First-principles data

At the r²SCAN level, the Sr-Zn-Ga compound Sr3Zn3Ga2 (Cmcm, No. 63) shows a formation energy per atom of -0.36 eV/atom. According to r²SCAN, the cesium magnesium zinc phosphide CsMg3ZnP3 (Pmm2, No. 25) has a me* (DOS) of 0.38 mₑ, a Nc at room temperature of 5.8e+18 cm^-3, a splitting between the lowest and second-lowest conduction bands of 0.99 eV, a mh* of 1.5 mₑ, a mh* (DOS) of 3.9 mₑ and a 300 K effective density of valence-band states NV of 1.9e+20 cm^-3. At the r²SCAN level, Bi2GeO5 (Cmc2_1, No. 36) shows an ion-clamped dielectric constant (r²SCAN) of 4.90. At the GGA-PBEsol level, ZnGaAlS4 (I-4) shows an electron effective mass m* of 0.25 mₑ. At the r²SCAN level, SrLa7Cu3ZnO16 (P1, No. 1) shows an electric field gradient Vzz at Sr of -7.52 ×10²¹ V/m², an electric field gradient asymmetry η at the strontium nucleus of 0.37, a Sr quadrupolar coupling constant CQ (absolute value) of 55.5 MHz, a highest pure quadrupole resonance frequency of strontium of 9.14 MHz, an electric field gradient Vzz at Zn of 7.62 ×10²¹ V/m² and an electric field gradient asymmetry η at the zinc nucleus of 0.02. At the r²SCAN level, the Hf-Co-Ni compound Hf4CoNi (I422, No. 97) shows a rigidity modulus of 31.4 GPa, a modulus of elasticity of 87.0 GPa, a negative ratio of transverse to axial strain of 0.39, a density of 12.9 g cm⁻³, a bulk modulus of 124 GPa and an elastic anisotropy (universal index) of 1.9. According to r2SCAN with HSE06 band edges, a Ta_In center in double perovskite barium indium tantalate (remark: further charges may be stable) has a free-to-bound emission linewidth at room temperature (hole capture in charge state +1) of 0.65 eV. According to r²SCAN, CaAl2Se2S2 (Cccm) has a high-frequency edge of the phonon DOS of 498 cm⁻¹, a ⟨ωph⟩ of 221 cm⁻¹, a Debye temperature from the mean phonon frequency of 425 K, a maximum phonon gap of 42 cm⁻¹, a phonon zero-point energy EZP of 41.2 meV per atom and a cv at 298 K of 0.491 J/(g K). At the r²SCAN level, the Cr-Ru-Ir compound Cr2Ru5Ir (Amm2, No. 38) (remark: metallic, and in good metals electrons carry most of the heat) shows a K/G of 1.62, a longitudinal wave velocity of 6.17 km/s, a shear sound velocity of 3.59 km/s, a Debye sound velocity vD of 3.98 km/s, a Debye temperature of 498 K and an amorphous limit of the lattice thermal conductivity of 1.3 W/m·K. According to GGA-PBEsol, the rubidium indium oxide RbInO2 (R3m, No. 160) has a lowest zone-center optical phonon frequency (negative if imaginary) of 75.11 cm⁻¹, a relative permittivity εr (electronic contribution, averaged over directions) of 4.110, a directionally averaged long-wavelength refractive index of 2.027 and an optical birefringence (extraordinary minus ordinary) of -0.108. At the r²SCAN level, the magnesium gallium nitride MgGa35N36 (P3m1, No. 156) (ISPIN = 1) shows a formation energy per atom of -0.64 eV/atom. At the r2SCAN+rVV10 level, the indium chromium telluride InCrTe2 (P-3m1, No. 164) shows a ħω_p of 2.26 eV, a root-mean-square Fermi velocity of 4.13 ×10⁵ m/s, a resistivity–mean free path product (ρλ) of 43.9 ×10⁻¹⁶ Ω m², a ħω_p,min of 2.00 eV, a maximum plasma energy ħω_p of 2.38 eV and a ρλ along the most favorable axis of 37.3 ×10⁻¹⁶ Ω m². At the r²SCAN level, the technetium silicide Tc2Si (I4/mmm, No. 139) shows a bulk modulus B0 of 297 GPa. According to SCAN, alpha-lead dioxide (Pbcn, No. 60) has an atomic volume of 13.8 Å^3/atom. Measurements on it find a volume of 13.49 Å³/atom (diffraction). At the r2SCAN+rVV10 level, a film of Pnnm Bi2O2S(021) on Fd-3m Ge(111), coincidence cell 2 shows a work of interfacial separation of 1.02 J m-2, a shortest film–substrate distance of 1.82 Å and an interface dipole of -1.43 eV. According to r2SCAN50, Ca3NSb (P6_3/mmc, No. 194) has a theoretical Eg^dir of 3.559 eV.